Simulation summary

HSE06 predicts that HgCs₂GeCl₆ (space group Fm-3m, No. 225) has a calculated E_g of 1.26 eV.

r2SCAN gives CdLi₃Na₃Cl₈ (space group R-3m, No. 166) a ΔE(VB1–VB2) of 0.00 eV.

PBEsol gives ω-Nb a lowest ω_opt(Γ) (< 0 if imaginary) of -172.6 cm⁻¹.

r2SCAN with spin–orbit coupling predicts that electrons in ceria (CeO2) (space group Fm-3m) (remark: The electrons are so heavy that they may hop rather than move in bands, which the calculation assumes) has a Seebeck coefficient at 900 K and a carrier concentration of 1e+18 cm⁻³ of -960 μV K⁻¹, a Seebeck coefficient at 900 K and a carrier concentration of 1e+19 cm⁻³ of -762 μV K⁻¹, a Seebeck coefficient at 900 K and a carrier concentration of 1e+20 cm⁻³ of -564 μV K⁻¹ and a Seebeck coefficient at 900 K and a carrier concentration of 1e+21 cm⁻³ of -365 μV K⁻¹.

r2SCAN shifted to the HSE06 gap predicts that Sc₃TmNa₄Se₈ (space group R-3m, No. 166) (remark: 4f levels left out) has a calculated E_onset − E_g of 0.71 eV, a photon energy at which the direct absorption coefficient reaches 10 μm⁻¹ of 3.15 eV, a direct-transition absorption coefficient α(589 nm) of 0.00 per μm and an ideal solar cell efficiency for a 0.5 μm thick absorber with direct absorption only of 6.3 %.

r2SCAN predicts that AuPdRb₂O₄ (space group Amm2, No. 38) has an E above hull of 37 meV atom⁻¹, a cohesion energy of 3.46 eV/atom, a density of 5.21 g/cm³ and an E_form (SOC) of -0.924 eV/atom.

GFN1-xTB (tight binding) gives r-BN (space group R3m) (+2% biaxial strain in the (0001) plane, other dimensions held) a calculated E_g of 3.88 eV. Experiment gives unstrained BN (3-layer polytype, R3m) an optical gap of 5.95 eV (8 K, micro-photoluminescence).

r2SCAN gives V₃Bi₂K₃O₁₂ (space group C2/c, No. 15) a V_zz(Bi) of -27.1 ×10²¹ V/m², a Bi-site field-gradient asymmetry parameter of 0.13, a Bi quadrupolar coupling magnitude of 276 MHz and a maximum bismuth nuclear quadrupole resonance (NQR) frequency of 46.0 MHz.

r2SCAN gives LuY15O24 (space group C2) an upper-bound estimate of the polarization reversal barrier E_b of 161 meV atom⁻¹, a polar well depth ΔE per atom (upper bound) of 123 meV atom⁻¹, an upper bound on the theoretical polarization switching field of 62.0 MV/cm and an energy of the nonpolar reference structure relative to the polar phase of 161 meV atom⁻¹.

r2SCAN gives ZrAsSe (space group P4/nmm, No. 129) a real part of the dielectric constant at a wavelength of 633 nm of 7.9 and an imaginary dielectric function ε_2(633 nm) of 12.

r2SCAN+rVV10 gives BaSr3Pt (space group Pmn21) a nearest-neighbour Sr–Pt distance of 2.95 Å and a nearest-neighbour Ba–Pt distance of 3.02 Å.

r2SCAN gives Sn₃PdIrRhLa₃ (space group P-6, No. 174) an average partial charge on lanthanum by Bader partitioning of 1.45 e, an average partial charge on rhodium by Bader partitioning of -1.06 e, an average partial charge on iridium by Bader partitioning of -1.65 e, an average partial charge on palladium by Bader partitioning of -1.12 e and an average partial charge on tin by Bader partitioning of -0.17 e.

r2SCAN predicts that the (110) surface of Mo2Si (space group I4/mcm) (ending in 2 Mo over Mo and, on the other side, ending in Mo over 2 Si) has an average surface energy of 2.83 J/m2 and a half the trace of the mean surface stress tensor (tensile positive) of 0.2 N/m.

HSE06 on a learned potential's paths predicts that interstitial Mg (Mgᵢ) diffusion in Bi₂Mg₂Sr (space group P-3m1, No. 164) (ion charge: 2, path: the easiest) has an E_m of 0.69 eV.

LDA gives Mn₂CrBr₆ (space group C2/m, No. 12) a calculated E_g of 0.00 eV.

HSE06 with spin–orbit coupling gives valence-band holes in ZnCu₂SiTe₂S₂ (space group C2, No. 5) a Seebeck coefficient at 600 K and a carrier concentration of 1e+18 cm⁻³ of 621 μV K⁻¹, a Seebeck coefficient at 600 K and a carrier concentration of 1e+19 cm⁻³ of 426 μV K⁻¹, a Seebeck coefficient at 600 K and a carrier concentration of 1e+20 cm⁻³ of 253 μV K⁻¹ and a Seebeck coefficient at 600 K and a carrier concentration of 1e+21 cm⁻³ of 127 μV K⁻¹.

r2SCAN+rVV10 gives W substituting for Co in CsCl-type CoSi (space group Pm-3m) (1 in 16) a density of electronic states g(E) within roughly 0.4 eV on either side of the Fermi level of 0.293 states/eV per atom, a spin polarization near the Fermi level of -18.43 %, a M_tot per cell of 12.67 Bohr magnetons and a largest on-site spin moment of 0.993 Bohr magnetons.

r2SCAN gives Ni9InSb2 (space group P4/mmm) an average partial charge on nickel by Bader partitioning of -0.14 e, an average partial charge on indium by Bader partitioning of 0.54 e and an average partial charge on antimony by Bader partitioning of 0.35 e.

r2SCAN gives ReK₂Rb₃O₆ (space group C2/m, No. 12) a calculated lowest direct energy gap with spin–orbit effects of 2.73 eV.

r2SCAN gives GaCo₂Ho₆ (space group Immm, No. 71) an average volume per atom of 23.7 A^3/atom. Measurements on it find a volume of 23.72 Å³/atom (diffraction).

r2SCAN+rVV10 with HSE06 band edges predicts that SnS₂ monolayer in contact with Y(10-10) (remark: the sheet didn't stay whole; this method failed a lab check: a barrier's change between two contacts, against spectra) has a φ_Bn of 0.118 eV and a φ_Bp of 2.346 eV.

derived from HSE06, and from the study of self-trapping (r2SCAN, with the carrier's self-interaction removed), with any spin-orbit correction predicts that MoTaLiO₆ (space group P-42₁m, No. 113) has a calculated band gap (including any spin-orbit correction) minus the self-trapped electron level depth of 2.37 eV.

PBEsol gives RuPt3Cu2Al2 (space group Fmmm) an average volume per atom of 13.4 A^3/atom.

r2SCAN gives Sc₃PdAg₃O₈ (space group C2/m, No. 12) a gravimetric heat capacity at constant volume (298 K) of 0.426 J g⁻¹ K⁻¹.

PBE0 gives GdNbO4 (space group C2/c) (-2% uniaxial strain along [010]) a magnetization M of 1.17 μB/atom.

r2SCAN+U predicts that RuNiBi₂O₆ (space group P2₁/c, No. 14) has a spacing between the uppermost valence band and the next one of like spin of 0.00 eV.

rVV10 predicts that C₆H₈N₈O₈ (space group C2/m, No. 12) (at 3 GPa) has an average electron effective mass of 1.31 m_0.

r2SCAN+rVV10, for the best-conducting or the mean polarisation predicts that Ni₄Sc₃Si₄ (space group Immm, No. 71) (remark: above a zero of ε1 at 0.81 eV that is too damped to count) has a lowest plasmon energy for the most conductive or the average polarisation of 18.76 eV.

r2SCAN with spin–orbit coupling gives BiAsO₄ (space group I4₁/amd, No. 141) a hole-band spin splitting of 0.00 meV, a linear-in-k valence-band spin-splitting parameter of 0.00 eV Å, a conduction-band spin splitting Δ_c of 0.00 meV and a spin-splitting parameter α of the conduction band of 0.00 eV Å.

r2SCAN gives Mo₃BN₅ (space group Cm, No. 8) (remark: the magnetic order is undecided) a magnetization M of 0.02 μB/atom.

r2SCAN+U predicts that V₂O₃F (space group Amm2, No. 38) has a calculated smallest direct gap of 0.82 eV.

PET-OMat-S (machine-learned potential) gives CsZnSb (space group R3m) an elastic stiffness coefficient c44 of 1.30 GPa and a Poisson's ratio from the Hill-averaged bulk and shear moduli of 0.317.